Calculated properties

| Compound | Symmetry | Case | Method | Remark | Result | measured |
|---|---|---|---|---|---|---|
| Ag₆MnF₁₂ | R-3 | - | r2SCAN+U | - | shear modulus 9.8 GPa; Young's modulus 27.9 GPa; Poisson ratio 0.43; density 5.59 g/cm³; hydrostatic bulk modulus 63.1 GPa; universal anisotropy index 0.39 | - |
| Hf₂CoAl₃ | P6₃/mmc | - | r2SCAN | - | states at the Fermi level 0.50 per eV per atom | - |
| rock-salt CdS | Fm-3m | (110) plane strained biaxially by -0.5% | rVV10 | without LO-TO splitting | highest zone-center phonon frequency 134 cm⁻¹ | CdS (F-43m): highest zone-centre phonon 246 cm⁻¹ (film, 4.1 nm, 100 K, in situ resonant Raman) |
| HgF2·H2O | Pnma | - | r2SCAN+rVV10 | - | volume 10.3 Å³ per atom | - |
| C10H8N14O10 | P-1 | - | r2SCAN+rVV10 | - | hole mass (at 17° from the normal to the ab plane) 1.2 m_e; hole mass (at 13° from [1−10]) 3.3 m_e; hole mass (at 12° from [110]) 5.9 m_e | - |
| Sr2Pt3Zn5 | Ibam | - | r2SCAN | - | width of hyperbolic range 0.00 eV; mean interband ε2 from 800 to 2500 nm 41 | - |
| FrRb₂Au₃ | P4/mmm | - | r2SCAN | - | energy above hull 21 meV/atom; density 7.48 g/cm³; formation energy with spin-orbit coupling -0.244 eV/atom | - |
| YCr₆S₈ | R-3 | - | r2SCAN | - | mean Bader basin volume (Y) 15.9 Å³; mean Bader basin volume (Cr) 10.6 Å³; mean Bader basin volume (S) 23.6 Å³ | - |
| TaNb₂Pd₈ | C2/m | - | r2SCAN | - | plasma frequency 2.88 eV; rms Fermi velocity 2.65 ×10⁵ m/s; resistivity times mean free path 17.5 ×10⁻¹⁶ Ω m²; lowest plasma frequency 2.32 eV; highest plasma frequency 3.38 eV; resistivity times mean free path along best axis 12.0 ×10⁻¹⁶ Ω m² | - |
| Pd₂Ge | Pnma | - | HSE06 | - | calculated band gap 0.00 eV | - |
| La₂AlN₃ | C2/c | - | r2SCAN | - | elastic constant (C11) 201 GPa; elastic constant (C12) 70.9 GPa; elastic constant (C13) 82.1 GPa; elastic constant (C22) 246 GPa; elastic constant (C23) 102 GPa; elastic constant (C33) 282 GPa | - |
| CsMgSb | P4/nmm | - | r2SCAN+rVV10 | - | isochoric specific heat at 298 K 0.259 J/(g K) | - |